Computed values

Formula  Space group  System  Functional  Remark  Result  measured
Nb2CuZn3Ga2  Fmmm  spin-orbit: if heavy  r2SCAN  -  phonon-limited resistivity at 300 K along the most conductive direction (r2SCAN, with any spin-orbit correction) 9.32 micro-ohm cm; r2SCAN electrical resistivity anisotropy ratio (max/min, including any SOC correction) 1.36; ρ$_{ph}$(77 K) from Ziman's formula (r2SCAN, with any SOC correction) 1.38 micro-ohm cm; temperature coefficient of the phonon-limited resistivity at 300 K (r2SCAN, with any spin-orbit correction) 0.371 % per K; electron Drude lifetime τ$_D$ at T = 300 K from r2SCAN, with spin–orbit correction if any 22.7 fs; plasma frequency (r2SCAN, with any SOC correction) 4.55 eV  -
Hf$_5$In$_3$B  P6$_3$/mcm, no. 193  -  r2SCAN  -  N(E$_F$) 0.48 per eV per atom  -
VOI  Pmmn, no. 59  -  r2SCAN with spin-orbit coupling in second variation  hardly tested for such a crystal  r2SCAN orbital moment on the atom with the largest magnetic moment -0.025 Bohr magnetons  -
Bi$_2$(SO$_4$)$_3$  R$\bar{3}$, no. 148  -  r2SCAN  -  enthalpy of formation -1.44 eV/atom  Bi2(SO4)3 (phase not stated): formation enthalpy -2544.3 kJ/mol (298 K)
CeRu2Si2  I4/mmm  -  r2SCAN  -  ρλ product along the least favorable axis 25.0 ×10⁻¹⁶ Ω m²; charge-current spin polarization P$_j$ -44 %  -
P substituting for Si at the type-B NiSi$_2$(111)/Si(111) interface  -  at a coverage of 0.49 × 10¹⁴ atoms cm⁻²  r2SCAN  an idealized interface; this method failed its lab check  E$_{seg}$ (from bulk Si) -0.45 eV; energy to transfer the dopant from the NiSi$_2$ interior to the interface -1.04 eV; change in electron barrier height upon doping -0.13 eV  -
Mg0.625Cu0.375WO4  P2/c  random alloy  r2SCAN  -  enthalpy of formation -2.32 eV/atom  -
film of tetragonal Ca$_2$ZnN$_2$(001) on monoclinic Sb$_2$AsS$_2$(20$\bar{1}$)  -  -  r2SCAN+rVV10 with HSE06 band edges  -  valence band offset (Ca$_2$ZnN$_2$ relative to Sb$_2$AsS$_2$) 0.0225 eV; conduction band offset (Ca$_2$ZnN$_2$ relative to Sb$_2$AsS$_2$) 1.01 eV  -
ordered Ba$_{0.5}$Sr$_{0.5}$AgP  P$\bar{3}$m1, no. 164  -  HSE06 + SOC  -  undoped thermopower at 600 K with ∇T along a 319 μV/K; undoped thermopower at 900 K with ∇T along a 217 μV/K; S$_c$ (undoped, 600 K) 547 μV/K; S$_c$ (undoped, 900 K) 347 μV/K  -
Cd4BeTe5  I-4  (110) surface, ending in half a plane of Te over Cd  r2SCAN+rVV10  -  calculated surface band gap 0.94 eV  -
monoclinic fergusonite-type HoNbO$_4$  -  -  r2SCAN  -  electron effective mass m* 1.90 m_e  -
film of orthorhombic lanthanum scandate (001) on cubic YAG(110)  -  -  r2SCAN+rVV10 with HSE06 band edges  -  valence band offset (LaScO$_3$ relative to Y$_3$Al$_5$O$_{12}$) 0.43 eV; conduction band offset (LaScO$_3$ relative to Y$_3$Al$_5$O$_{12}$) 0.02 eV  -
BiBr$_2$Cl  C2/m, no. 12  -  r2SCAN+rVV10  -  absolute value of eQV_zz/h at the bromine nucleus 182 MHz; highest nuclear quadrupole resonance frequency of bromine 91.0 MHz; EFG tensor eigenvalue V$_{zz}$ for Cl -10.4 ×10²¹ V/m²; asymmetry parameter η of the Cl EFG tensor 0.19; absolute value of eQV_zz/h at the chlorine nucleus 20.6 MHz; highest nuclear quadrupole resonance frequency of chlorine 10.3 MHz  -
BiScO$_4$  P2/c, no. 13  CB electrons  r2SCAN + SOC  -  Seebeck coefficient (1e+18 cm⁻³ doping, 600 K) -505 μV/K; Seebeck coefficient (1e+19 cm⁻³ doping, 600 K) -311 μV/K; Seebeck coefficient (1e+20 cm⁻³ doping, 600 K) -156 μV/K; Seebeck coefficient (1e+21 cm⁻³ doping, 600 K) -70 μV/K  -
rock-salt BaO  Fm$\bar{3}$m, no. 225  (210)-oriented surface, half a layer of BaO termination above BaO, from the bulk band edges  HSE06  -  E$_{vac}$ − E$_{VBM}$ 3.69 eV  BaO (Fm-3m): surface ionisation energy 5 eV (photoemission threshold)
Ta$_2$Nb$_7$  C2/m, no. 12  W$_{\mathrm{Nb}}$ (site 1 of 4), 1 of 28 replaced  HSE06  -  near-Fermi-level density of states (DOS, window half-width ≈ 0.4 eV) 1.107 states/eV per atom  -
tetragonal tantalum phosphide (101)/cubic silver(111) stack  -  -  r2SCAN+rVV10  -  work of interfacial separation 2.07 J/m^2; shortest distance across the interface 2.39 Å; CPD 0.131 eV  -
ZrP$_2$S$_6$  P4$_2$/m, no. 84  -  r2SCAN shifted to the HSE06 gap  -  calculated absorption threshold measured from the band-gap energy 0.35 eV; E$_{onset}$ (direct absorption, α = 10/μm) 2.98 eV; α$_{direct}$ at λ = 589 nm 0.00 per μm; ideal solar cell efficiency for a 0.5 μm thick absorber with direct absorption only 5.5 %  -
Mn$_2$ZrO$_6$  C2/m, no. 12  -  r2SCAN+U  -  electron effective mass m* 0.90 m_e  -
CaZn$_2$WO$_6$  R3, no. 146  -  r2SCAN+D3(BJ)  -  lowest Γ-point phonon frequency excluding acoustic modes (imaginary reported as negative) 76.16 1/cm; relative permittivity ε$_r$ (electronic contribution, averaged over directions) 4.506; n$_{avg}$ (long-wavelength limit, mean over directions) 2.123; linear birefringence (e-ray index minus o-ray index) -0.050  -
Cr$_2$Rh$_3$Pt$_3$  Pmmm, no. 47  -  r2SCAN  -  density of states at the Fermi level with spin-orbit coupling 1.05 per eV per atom; cohesion energy calculated with SO coupling 5.03 eV/atom  -
NiCr2O4  Ima2  -  HSE06  -  size of the largest magnetic moment inside any chromium atomic sphere 2.47 Bohr magnetons; size of the largest magnetic moment inside any nickel atomic sphere 1.68 Bohr magnetons  NiCr2O4 (Fddd): ordered moment 1.49 μB (for Cr, 2 K, neutron powder diffraction), ordered moment 1.83 μB (for Ni, 2 K, neutron powder diffraction)
Zr2AlC MAX phase  P63/mmc  neutral Zr vacancy, Zr-rich  r2SCAN  -  ΔE$_f$ without atomic relaxation 6.20 eV  -
Ba$_2$AlNpTe$_5$  Cmc2$_1$, no. 36  -  r2SCAN+rVV10  -  absolute local spin moment on Np including SOC 3.67 Bohr magnetons  -
Rb$_3$ScTa$_2$O$_8$  P$\bar{3}$m1, no. 164  -  HSE06  -  calculated band gap 5.89 eV  -
La$_2$SiO$_4$Se  Pbcm, no. 57  V$_{\mathrm{Se}}$, at the allowed chemical potentials that minimize its formation energy  r2SCAN with HSE06 band edges  further charges may be stable  energy of formation for net charge +2 with the electron chemical potential at the VBM -2.48 eV; energy of formation for net charge +1 with the electron chemical potential at the VBM -0.59 eV; energy of formation for net charge 0 with the electron chemical potential at the VBM 1.95 eV  -
LaSe$_2$F  Cm, no. 8  -  r2SCAN  -  density of states effective mass for electrons 0.47 m_e; effective density of states at the conduction band edge at 300 K 8e+18 cm⁻³; energy separation between the two lowest conduction bands 1.39 eV; hole eff. mass 0.69 m_e; hole density-of-states effective mass 0.87 m_e; effective valence band density of states (300 K) 2e+19 cm⁻³  -
P$_2$H$_4$I$_3$  C2/c, no. 15  -  r2SCAN+rVV10  -  phosphorus 3p occupation number per atom 3.3; mean energy of the filled phosphorus 3p states measured from the Fermi level -4.70 eV; hydrogen 1s occupation number per atom 0.9; mean energy of the filled hydrogen 1s states measured from the Fermi level -6.41 eV; iodine 5p occupation number per atom 5.1; mean energy of the filled iodine 5p states measured from the Fermi level -2.47 eV  -
Ni$_2$ZnGa  P4/mmm, no. 123  -  r2SCAN  -  EFG tensor eigenvalue V$_{zz}$ for Ni -1.57 ×10²¹ V/m²; asymmetry parameter η of the Ni EFG tensor 0.52; absolute value of eQV_zz/h at the nickel nucleus 6.13 MHz; highest nuclear quadrupole resonance frequency of nickel 3.20 MHz; EFG tensor eigenvalue V$_{zz}$ for Zn -1.18 ×10²¹ V/m²; asymmetry parameter η of the Zn EFG tensor 0.00  -
Sc3Fe7Co2  R-3m  -  r2SCAN + SOC  -  orbital moment of Co for c-axis magnetisation 0.079 Bohr magnetons; Co orbital magnetic moment (spin quantization axis along a) 0.061 Bohr magnetons  -
GeSeS  P21/c  S on Se's site, in the growth that favours it most  r2SCAN+rVV10 with HSE06 band edges  -  formation energy with the Fermi level at midgap 0.04 eV  -
La2Se3  P21/m  -  r2SCAN + SOC  -  SOC-induced valence-band spin splitting 0.00 meV; k-linear spin-splitting coefficient of the valence band 0.00 eV Å; spin splitting of the conduction band 0.00 meV; conduction-band spin-splitting constant α 0.00 eV Å  -